Computed values

Crystal, Symmetry, System, Theory, Result, measured
FeAsS, "P2₁/c, monoclinic", at 4.5 GPa, r2SCAN, lowest optical phonon at the zone centre (negative if imaginary) 151.1 cm⁻¹; mean linear thermal expansion coefficient at 300 K 6.545 10⁻⁶/K; mean Grüneisen parameter at 300 K 1.360; heat capacity at constant pressure at 300 K 63.21 J/(mol K); entropy at 298.15 K 59.25 J/(mol K), "FeAsS (P21/c) at ambient pressure: linear thermal expansion coefficient 10.3 10⁻⁶/K (300 to 673 K, in situ synchrotron X-ray diffraction), heat capacity 68.43 J/(mol K) (298.15 K, calorimetry from 5 K to above 600 K); FeAsS (arsenopyrite, P21/c) at ambient pressure: standard entropy 68.5 J/(mol K) (298 K)"
NiCuSb₂, "P-3m1, trigonal", -, PET-OMAD-S (machine-learned potential), lowest optical phonon at the zone centre (negative if imaginary) 116.5 cm⁻¹; mean linear thermal expansion coefficient at 300 K 14.79 10⁻⁶/K; thermal expansion coefficient across the c axis at 300 K 15.08 10⁻⁶/K; thermal expansion coefficient along the c axis at 300 K 14.20 10⁻⁶/K; mean Grüneisen parameter at 300 K 1.911; heat capacity at constant pressure at 300 K 98.44 J/(mol K), -
In₂Ga₂P₃Bi, "Cmm2, orthorhombic", -, PET-OMAD-S (machine-learned potential), lowest optical phonon at the zone centre (negative if imaginary) 41.93 cm⁻¹; mean linear thermal expansion coefficient at 300 K 5.018 10⁻⁶/K; mean Grüneisen parameter at 300 K 0.583; heat capacity at constant pressure at 300 K 184.80 J/(mol K); entropy at 298.15 K 281.68 J/(mol K), -
K2HfNbO6, Fm-3m, -, r2SCAN, lowest optical phonon at the zone centre (negative if imaginary) 157.5 cm⁻¹; mean linear thermal expansion coefficient at 300 K 5.317 10⁻⁶/K; mean Grüneisen parameter at 300 K 1.066; heat capacity at constant pressure at 300 K 212.0 J/(mol K); entropy at 298.15 K 231.5 J/(mol K), -